| Formula | Symmetry | Case | Theory | Remark | Result | observed |
|---|---|---|---|---|---|---|
| LaScO3/LaLuO3 on Ba0.5Sr0.5ZrO3(001) | - | - | a dielectric-dependent hybrid with spin–orbit coupling | - | valence-band edge of LaScO3 above that of LaLuO3 -0.218 eV; calculated band gap Eg of LaScO3 5.98 eV; calculated band gap Eg of LaLuO3 6.60 eV | - |
| ordered PbGe0.75Sn0.25 | Cm, #8 | - | HSE06 | - | electronic density of states near the Fermi level (within about 0.2 eV) 0.391 states/eV per atom | - |
| Tl3Pu3HfTe8 | R-3m, #166 | - | r2SCAN+rVV10 | - | total magnetic moment per atom 0.00 μB/atom | - |
| Ba2Au4InBi3 | P-4m2, #115 | - | r2SCAN+rVV10 | - | real part of the dielectric function at 633 nm 0.03; imaginary part of the dielectric function at 633 nm 19 | - |
| MgHfN2 | I4_1/amd, #141 | - | HSE06 | - | electronic contribution to the dielectric constant 6.93; refractive index 2.63; birefringence δ 0.068; R (below Eg) 0.202; clamped-ion polarisability 7.07 Å³ per formula unit | - |
| GeSe2 | Fdd2, #43 | Ga substitutional on Ge, 8a site at (0, 0, 0) | r2SCAN+rVV10 with HSE06 band edges | further charges may be stable | number of unpaired electrons per defect of charge 0 1; number of unpaired electrons per defect of charge -1 0.00 | - |
| Hf2GeN | P63/mmc | - | LDA | - | electronic density of states near the Fermi level (within about 0.2 eV) 0.344 states/eV per atom | - |
| Pd4Si | P4/nbm, #125 | - | r²SCAN | - | resistivity × MFP, worst axis 12.5 ×10⁻¹⁶ Ω m² | - |
| CuSnCl3 | Pm, #6 | - | PBEsol | - | lowest optical phonon frequency at Γ (imaginary shown as negative) 30.18 cm^-1 | - |
| Li2GeF6 | R3, #146 | - | PBEsol | - | density 3.410 g/cm³; average nearest-neighbor distance 1.854 Å; cell parameter a 4.992 Å; cell parameter along the c axis 13.57 Å; mean distance between the germanium site and the 6 closest atoms 1.819 Å | - |
| a-Ge37Se8Te55 | - | - | r2SCAN with HSE06's shift | a learned potential made the glass; this method failed a lab check: Tauc gap, between like materials | calculated E_Tauc 0.374 eV | - |
| MgAu5Sb | P4/mmm, #123 | - | r²SCAN | - | unscreened Drude ħω_p 7.38 eV; minimum Drude plasma frequency over polarization directions 7.28 eV; −Re(ε)/Im(ε) at a wavelength of 633 nm 1.7; solar absorptance at zero transmittance 20 %; T_vis of a 10 nm film 31 %; width of the hyperbolic frequency range 0.00 eV | - |
| DyCoSi2 | Cmcm, #63 | - | r²SCAN | - | mean atomic volume 16.0 Å^3/atom | volume = 15.94 Å³/atom (diffraction) |
| film of trigonal CdAs2O6(10-11) on cubic GaAs(110) | - | - | r2SCAN+rVV10 | - | work of separation 0.68 J/m2; shortest interatomic distance across the interface 1.74 Å; interface dipole (ID) 1.37 eV | - |
| Rb3Mg2MnCl9 | P-3m1, #164 | - | r2SCAN+U+rVV10 | - | total magnetic moment per atom 0.00 μB/atom | - |
| RbCuHfSe2S | Cmcm, #63 | - | r²SCAN | without LO-TO splitting | highest optical phonon frequency at Γ 318 cm^-1 | - |
| orthorhombic perovskite ErAlO3 | - | - | PBEsol, with HSE06's band energies | - | percentage of n-type resistivity due to acoustic-phonon scattering, rounded to the nearest 5% 5 %; electron transport relaxation time τe 10 fs; electron mobility along the highest-mobility axis (full matrix elements) 13 cm² V⁻¹ s⁻¹; magnitude of the Seebeck coefficient at an electron concentration of 10¹⁸ cm⁻³ in that model 550 μV K⁻¹; HSE06 electron DOS effective mass 2.39 m0; electron weighted mobility μw (mobility × DOS mass^(3/2)) 39 cm² V⁻¹ s⁻¹ | - |
| CdGeAsP | I212121 | holes | HSE06 with spin–orbit coupling | - | Seebeck coefficient S at T = 600 K and doping concentration 1e+18 cm⁻³ 539 μV K⁻¹; Seebeck coefficient S at T = 600 K and doping concentration 1e+19 cm⁻³ 348 μV K⁻¹; Seebeck coefficient S at T = 600 K and doping concentration 1e+20 cm⁻³ 189 μV K⁻¹; Seebeck coefficient S at T = 600 K and doping concentration 1e+21 cm⁻³ 83 μV K⁻¹ | - |
| Zn2GaO3(NO3) | Cm, #8 | - | r2SCAN+rVV10 | - | mean atomic volume 11.8 Å^3/atom | - |
| Ni2Rh3O8 | C2/m, #12 | - | HSE06 | - | largest magnitude of the magnetisation integrated over one Ni-centred atomic sphere 1.67 Bohr magnetons; largest magnitude of the magnetisation integrated over one Rh-centred atomic sphere 0.55 Bohr magnetons; largest magnitude of the magnetisation integrated over one O-centred atomic sphere 0.45 Bohr magnetons | - |
| La3Ga4Cl | I4/mcm, #140 | - | HSE06 with spin–orbit coupling | - | S (undoped, τ ∝ 1/DOS, 300 K) 14 μV K⁻¹; S (undoped, τ ∝ 1/DOS, 600 K) 20 μV K⁻¹; S (undoped, τ ∝ 1/DOS, 900 K) 23 μV K⁻¹ | - |
| BeInF5 | C2/c, #15 | - | HSE06 | - | calculated band-gap energy 7.59 eV | - |
| ZnAl2Te4 | I-4 | V on Zn's site | r2SCAN+rVV10 with HSE06 band edges | further charges may be stable | (+1/0) level relative to the valence band maximum 0.85 eV; (+1/0) level's depth below the conduction band minimum 1.59 eV; (0/−1) level relative to the valence band maximum 2.12 eV; (0/−1) level's depth below the conduction band minimum 0.33 eV | - |
| AcNbO4 | P2/c, #13 | - | r²SCAN | - | density 7.20 g/cm³; formation energy ΔEcp relative to the most competing phases 23 meV atom⁻¹; E_coh 6.95 eV atom⁻¹ | - |